Computed values

DFT-HSE06 run on Sr2AlSbO6 (P4/mmm, tetragonal) finished: calculated bandgap = 3.56 eV
DFT-PBEsol run on TlBa2PbO6 (R-3, rhombohedral), wavelength: 633, thickness: 200 finished: minimum plasma energy over polarizations = 2.19 eV, R(633 nm) = 19 %, plasmonic quality factor −ε_1/ε_2 at 633 nm = 0.00, CIE 1976 lightness (L*) = 46, a* (+ red, − green) = 6, colour coordinate b* = 2
DFT-PBEsol run on TiSb (titanium monoantimonide) (P213, cubic) finished: ρ_calc = 7.39 g/cm3, DOS at the Fermi level = 0.55 per eV per atom
DFT (LDA) run on Ge2P2Te (P-3m1, trigonal), nanosheet, 2 layers (remark: doubtful) finished: energy of cleavage = 0.46 J m⁻²
DFT-r2SCAN run on C-type praseodymium sesquioxide finished: average volume per atom = 17.8 Å^3/atom [experiment: Pr2O3 (P321): volume = 15.40 Å³/atom (diffraction)]
r2SCAN+rVV10 run on delafossite AgFeO2 (R-3m) finished: formation energy from the elements = -1.14 eV/atom
DFT-r2SCAN run on CsBrCl2 (caesium dichlorobromide) (R-3m, rhombohedral) finished: electronic part of the relative permittivity at the r²SCAN level = 3.31
DFT (LDA) run on ordered AlP0.5Sb0.5 (P-4m2, tetragonal) finished: calculated bandgap = 0.53 eV
DFT-PBE run on PtGa (P213) finished: ρ_calc = 14.31 g/cm3, energy relative to the most stable decomposition products = -39 meV per atom, cohesive energy (E_coh) = 4.71 eV/atom, DOS at the Fermi level = 0.22 per eV per atom
DFT-PBE run on antifluorite magnesium stannide (Fm-3m, cubic) (remark: doubtful: differences from other cells or methods may come from unequal k-meshes, smearings or other settings) finished: G_VRH = 27.71 GPa, modulus of elasticity (Hill average) = 68.02 GPa, elastic modulus C11 = 74.27 GPa, elastic modulus C12 = 25.26 GPa, elastic modulus C44 = 30.07 GPa, Voigt-Reuss-Hill Poisson ratio ν_VRH = 0.228 [experiment: shear modulus = 34.2 GPa (Voigt average from measured stiffnesses), C11 = 82.4 GPa (sound velocities), C12 = 20.8 GPa, C44 = 36.6 GPa (300 K)]
DFT-r2SCAN run on Ca3Ta2S8 (P21/c, monoclinic) finished: ρ_calc = 3.36 g/cm3, cohesive energy (E_coh) = 5.19 eV/atom
DFT-HSE06 run on WFeGe (F-43m, cubic) finished: calculated bandgap = 0.83 eV
HSEsol run on KAg3S2 (P-3m1, trigonal) finished: calculated bandgap = 2.50 eV
r2SCAN+rVV10 run on Sc2CO (R-3m, rhombohedral) finished: magnetization M = 0.00 μB per atom
PBEsol+D3 run on B4 zinc(II) oxide, -2% uniaxial strain along [0001] finished: strain energy = 2.356 meV per atom, uniaxial stress (tension positive) = -2.830 GPa
PBEsol, Reuss's bound at 300 K run on Yb3AuIn3Ge2 (P-62m) finished: Reuss-averaged bulk modulus at 300 K (PBEsol) = 62 GPa